First-principles data

r2SCANh predicts that HgCdSBr (Cmmm) has a computed band gap of 0.00 eV. When HgCdSBr (orthorhombic) is measured, the band gap is 2.41 eV.
hybrid DFT (HSE06) gives ErScO2Te (P21/m) (remark: 4f levels left out) a computed band gap of 2.09 eV.
r2SCANh predicts that AlSc5YN7 (R3m) (uniaxial [1-100] strain of -1%) has a computed band gap of 1.00 eV.
hybrid DFT (HSE06) gives B6S (Pmna) a computed band gap of 3.87 eV.
hybrid DFT (HSE06) gives Rb7O2Br3 (I4/mmm) a computed band gap of 1.70 eV.
DFT-LDA predicts that ZnAl4As4S (R3m) (-2.4% biaxial strain in the (0001) plane) has a computed band gap of 1.15 eV.
DFT (r2SCAN) predicts that Ga3Ru2La2 (P-1) has a computed band gap of 0.00 eV.
DFT (r2SCAN) predicts that Zn2Ca3Sr4 (C2/m) has a computed band gap of 0.00 eV.
an optimally tuned hybrid with spin-orbit coupling gives LiNbO3-type ZnSnO3 (R3c) a computed band gap of 3.79 eV. Measurements on ZnSnO3 (R3c) find a band gap of 3.4 eV.
rev-vdW-DF2 predicts that NdB6 (Pm-3m) (remark: 4f levels left out) has a computed band gap of 0.00 eV.
GAM gives tetragonal BaO2 (I4/mmm) (uniaxial [100] strain of -1%) a computed band gap of 2.36 eV.
hybrid DFT (HSE06) predicts that Ba2HfS4 (Pbam) has a computed band gap of 2.40 eV.
hybrid DFT (HSE06) gives Ge3H (R-3m) a computed band gap of 0.82 eV.
hybrid DFT (HSE06) predicts that Mg3Y2CuAu (Amm2) has a computed band gap of 0.00 eV.
DD-r2SCANH predicts that Sr2SiO4 (P21/m) has a computed band gap of 8.15 eV.
DFT (r2SCAN) predicts that CaMg4Cu2 (Cmmm) has a computed band gap of 0.00 eV.
QSGW predicts that wurtsalt ZrZnN2 (P3m1) has a computed band gap of 3.69 eV.
hybrid DFT (HSE06) gives Ru3Ti2Sb2 (R3m) a computed band gap of 1.10 eV.
PBEsol+DMFT gives In3Ti2La (P4/mmm) a computed band gap of 0.00 eV.
DFT (r2SCAN) predicts that tetragonal NbYO4 (I41/a) has a computed band gap of 4.36 eV. When NbYO4 (monoclinic fergusonite, C2/c) is measured, the band gap is 4.55 eV (powder, UV-vis diffuse reflectance).
hybrid DFT (HSE06) gives Al3ScMg2O8 (Cm) a computed band gap of 5.20 eV.
r2SCAN+rVV10 gives Np3PaNa4Se8 (R-3m) a computed band gap of 0.00 eV.
r2SCAN+U predicts that MnSb2O6 (P321) has a computed band gap of 1.07 eV. In experiments on MnSb2O6 (P321), the band gap is 1.78 eV (nanostructure, photoacoustic spectroscopy).
GW (G0W0 from PBEsol) gives tetragonal rutile SnO2 ((100) biaxial strain, ε = -0.75%) a computed band gap of 2.63 eV. Measurements on unstrained SnO2 (rutile, P42/mnm) find a band gap of 3.5 eV.
hybrid DFT (HSE06) predicts that C12H13N3O5 (P-1) has a computed band gap of 4.10 eV.
optB86b-vdW gives BiCu (P-3) a computed band gap of 0.00 eV. Measurements on BiCu (NiAs type, P63/mmc) find a band gap of 0 eV (a metal, no gap).
hybrid DFT (HSE06) predicts that MnMg3N3 (Cmcm) has a computed band gap of 1.66 eV.
hybrid DFT (HSE06) gives the (110) GaCdNO surface (Pca21) (8.9 Å slab) a computed band gap of 1.88 eV.
DFT (r2SCAN) predicts that 1T-MnSe2 (P-3m1) has a computed band gap of 0.00 eV.
DFT-LDA gives Al2STe2 (Imm2) a computed band gap of 1.87 eV.
DFT (r2SCAN) gives TlLi3 (Fm-3m) a computed band gap of 0.00 eV.
rev-vdW-DF2 gives RhSBr (Pmmn) a computed band gap of 0.00 eV.